Computed values

| Formula | Symmetry | Case | expt. | Functional | Remark | Computed energy band gap [eV] |
|---|---|---|---|---|---|---|
| body-centered cubic potassium | - | under biaxial strain of -2.4% in the (110) plane, other dimensions fixed | unstrained K (Im-3m): band gap 0 eV (a metal, no gap) | DFT (PBEsol) | - | 0.00 |
| K$_6$S$_5$ | P31m | - | - | HSEsol | - | 2.69 |
| RbF2 | I4/mmm | - | - | DD-r²SCANH with spin-orbit coupling | - | 4.53 |
| B1 lead selenide | - | (111) plane strained biaxially by -1.5% | unstrained PbSe (Fm-3m): band gap 0.27 eV (approximate) | PBE0 | - | 1.06 |
| SrB$_2$H$_6$ | R3m | - | - | optB86b-vdW | - | 4.45 |
| V$_8$Be$_3$MgO$_{24}$ | P1 | - | - | r2SCAN meta-GGA | - | 3.11 |
| ZrHfSiGeO$_8$ | I$\bar{4}$ | - | - | revPBE | - | 4.13 |
| CuCa$_2$LiP$_2$ | Pnma | - | - | HSE06 hybrid DFT | - | 1.31 |
| Hg$_2$TeSe | P3$_2$21 | - | - | r²SCAN+rVV10 | - | 0.77 |
| zinc-blende ZnSe | F-43m | - | band gap 2.7 eV (bulk) | DFT (PBE) | - | 1.37 |
| WSeBr4 | I4 | - | - | HSE06 hybrid DFT | - | 2.07 |
| GeSiO$_4$ | Cmmm | same cell size and shape as SnSiO$_4$ | - | DFT (PBEsol) | - | 0.56 |
| KCO | I4/mmm | - | - | HSE06 hybrid DFT | - | 3.61 |
| NbLi$_4$KO$_5$ | P$\bar{1}$ | (001) plane strained biaxially by +3% | - | HSE06@PBE | - | 5.96 |
| potassium polonide | Fm$\bar{3}$m | - | - | DD-r²SCANH with spin-orbit coupling | - | 2.67 |
| half-Heusler PtTiGe | - | - | - | HSE06 hybrid DFT | - | 1.67 |
| palladium chloride | Immm | - | - | HSE06+D3 | - | 2.11 |
| half-Heusler NiScSb | F$\bar{4}$3m | (001) plane strained biaxially by +0.75% | unstrained NiScSb (F-43m): band gap 0.38 eV (Arrhenius fit of resistivity) | DFT (PBEsol) | - | 0.21 |
| marcasite-type FeSe2 | Pnnm | +2% uniaxial strain along [001], other dimensions held | unstrained FeSe2 (Pnnm): band gap 0.9 eV | LDA (VWN) | - | 0.33 |
| AlNa$_3$P$_2$ | Ibam | - | - | HSE06 hybrid DFT | - | 2.17 |
| aluminium chloride | C2/m | - | - | HSE06 hybrid DFT | - | 6.58 |
| Pb$_2$Cs$_2$S$_3$ | Cm | - | - | HSE06 hybrid DFT | - | 2.73 |
| CuFeCl6 | P2/c | - | - | r²SCAN+U | - | 0.51 |
| LuBi2O4Cl | P4/mmm | - | - | revTPSS | doubtful: the result may have an error that comes from the set-up or the analysis | 1.16 |